DFT results

Ni3Pb2O2 (R-3m)
functional: PET-OMAD-S (machine-learned potential)
lowest optical phonon at the zone centre (negative if imaginary): 62.85 cm⁻¹

LiWO₃F (C2/m)
functional: the Bethe-Salpeter equation (on r2SCAN's bands)
binding energy of the lowest singlet exciton by the Bethe-Salpeter equation: 2.378 eV
height of the first bright exciton above the lowest singlet: 1082 meV
separation of the lowest singlet from the first that isn't dark: 3 meV
total oscillator strength of the first bright exciton: 1.91 per nm³
best-polarised oscillator strength of the first bright exciton: 5.7 per nm³
height of the lowest singlet exciton above the lowest triplet: 255.0 meV

MgTe:Li ([Li] = 10^17.62 cm⁻³, growth temperature 1000 °C, anion share 0.95)
functional: r2SCAN
log10 of the holes per cm³: 17.04
log10 of the solubility per cm³: 21.20
supersaturation: -1.05 eV

α-quartz silicon dioxide, biaxially strained by +3.6% in the (0001) plane
functional: non-SCC DFTB (tight binding)
energy relative to the unstrained cell: 7.104 meV/atom
mean in-plane stress, positive in tension: 2.500 GPa

w-boron nitride (P6₃mc)
functional: HSE
theoretical band gap: 6.53 eV
measured: BN (phase not stated): band gap = 6.4 eV (300 K, indirect)

BaRh₂B₂ (I4/mmm)
functional: r²SCAN
lowest plasma frequency of any direction: 2.39 eV
highest plasma frequency of any direction: 3.43 eV
root-mean-square Fermi velocity: 5.39 10⁵ m/s
resistivity times mean free path: 28.6 10⁻¹⁶ Ω m²
resistivity times mean free path, along the best axis: 24.2 10⁻¹⁶ Ω m²
resistivity times mean free path, along the worst axis: 45.2 10⁻¹⁶ Ω m²

MnO2 (Pbcn)
functional: r2SCAN+U
density: 5.28 g/cm³
energy above competing phases: 18 meV/atom
measured: MnO2 (pyrolusite, P42/mnm): density = 5.233 g/cm³

KBr₂F (P4/mmm)
functional: an optimally tuned hybrid (PBE-based, with a spin-orbit correction)
theoretical excess of the least direct gap over the band gap, by the optimally tuned hybrid: 0.00 eV

KIF₅(HF₂) (Amm2)
functional: G0W0 with spin-orbit coupling
theoretical band gap: 8.12 eV

GaAlN₂ (P4/mmm), P = 20 GPa
functional: GGA-PBEsol
lowest optical phonon at the zone centre (negative if imaginary): 244.3 cm⁻¹
mean lattice thermal conductivity at 300 K: 54.91 W/(m K)
lattice thermal conductivity across the c axis at 300 K: 57.65 W/(m K)
lattice thermal conductivity along the c axis at 300 K: 49.44 W/(m K)
mean lattice thermal conductivity at 300 K with a single isotope of each element: 55.63 W/(m K)

NiCuAl₂ (P4/mmm)
functional: GGA-PBE
density of states within about 0.2 eV of the Fermi level: 0.228 states/eV per atom
mean Fermi velocity: 9.219 10⁵ m/s

NiMnO2 (R-3m)
functional: r2SCAN+U
density: 6.06 g/cm³
energy above competing phases: 7 meV/atom

blue gold (AuIn₂), biaxially strained by +0.8% in the (001) plane
functional: PBE+D3
density of states within about 0.2 eV of the Fermi level: 0.349 states/eV per atom
mean Fermi velocity: 11.50 10⁵ m/s
energy relative to the unstrained cell: 0.224 meV/atom
mean in-plane stress, positive in tension: 0.445 GPa

2H-germanium carbide, biaxially strained by +2% in the (0001) plane
functional: GGA-PBEsol
strain normal to the (0001) plane: -0.444 %

WMoSe2Te2 (Pmn21), sheet, 1 layer
functional: PET-MAD-S 1.6+D3(BJ) (machine-learned potential)
cleavage energy: 0.45 J/m²

CaIn₂O₄ (calcium indate) (Fd-3m)
functional: HSE
volume: 14.2 Å³ per atom

KCu₃Cl₄ (I-42m)
functional: r2SCAN+rVV10
formation energy: -0.96 eV per atom

Rb₂Hg₂PdCl₈ (C2/m)
functional: GGA-PBE
net magnetic moment: 0.00 μB per atom

LiIrF4 (P21212)
functional: r2SCAN+U
density: 6.84 g/cm³
energy above competing phases: 41 meV/atom

cubic boron arsenide, biaxially strained by +1.5% in the (001) plane
functional: GFN1-xTB (tight binding)
mean electron effective mass: 0.37 electron masses

Ga₄B₉N₉S₄ (P3m1)
functional: r2SCAN+rVV10
density: 3.00 g/cm³
energy above competing phases: 17 meV/atom
cohesive energy: 5.98 eV/atom

NbRuRhAl (P4mm)
functional: r²SCAN
lattice constant a: 3.006 Å
lattice constant c: 6.436 Å
density: 9.245 g/cm³
mean distance to the nearest neighbour: 2.615 Å

BeZnS2 (P3m1), +3% uniaxial strain along [0001]
functional: GW (G0W0@PBE)
theoretical smallest direct gap: 4.235 eV

Na₂LiInAs₂ (Ibam)
functional: r2SCAN+rVV10
net magnetic moment: 0.00 μB per atom

tetragonal BaCu₂S₂, biaxially strained by +1.5% in the (001) plane
functional: GGA-PBEsol
energy relative to the unstrained cell: 2.241 meV/atom

V₅OsSi₂ (P-4m2)
functional: r²SCAN
lowest optical vibration: 175 cm⁻¹
highest vibration at Γ, without the longitudinal shift: 394 cm⁻¹
root-mean-square frequency of the vibrations: 276 cm⁻¹

T2-MgAl₂C₂ (P-3m1), ε_[11-20] = -1%, uniaxial
functional: PET-OMat-S (machine-learned potential)
volume: 11.5 Å³ per atom
measured: unstrained MgAl2C2 (P-3m1): volume = 11.49 Å³/atom (298 K, diffraction)

Ho₃Hg (Pnma)
functional: GGA-PBE
density: 9.96 g/cm³
energy above competing phases: 28 meV/atom
states at Fermi level: 1.04 per eV per atom

ZrWN₂ (P-6m2)
functional: GGA-PBE
density of states within about 0.4 eV of the Fermi level: 0.184 states/eV per atom

SbOCl (antimonyl chloride) (P4/nmm)
functional: r²SCAN
net magnetic moment: 0.00 μB per atom

SiGe3O8 (C2), -2% uniaxial strain along [010]
functional: r²SCAN
mean electron effective mass: 0.49 electron masses

zinc blende cadmium telluride (F-43m), biaxially strained by +1.2% in the (001) plane
functional: GGA-PBE
mean electron effective mass: 0.05 electron masses
measured: unstrained CdTe (zincblende, F-43m): electron mass = 0.096 m_e (298 K)